Computed values

According to LDA, ordered Ga₀.₅Al₀.₅N (No. 123) has an average volume per atom of 9 A^3/atom. At the r²SCAN level, Sc₂BaSi₃O₁₀ (No. 11) shows an average volume per atom of 12 A^3/atom. In the lab, it shows a volume of 12.37 Å³/atom (diffraction). At the LDA level, rutile ZnF2 (P42/mnm) (at 9 GPa) shows an average volume per atom of 11 A^3/atom. Measurements on ZnF2 (P42/mnm) at ambient pressure find a volume of 11.55 Å³/atom (diffraction). At the revPBE level, CuCaS₂ (No. 123) shows an average volume per atom of 21 A^3/atom.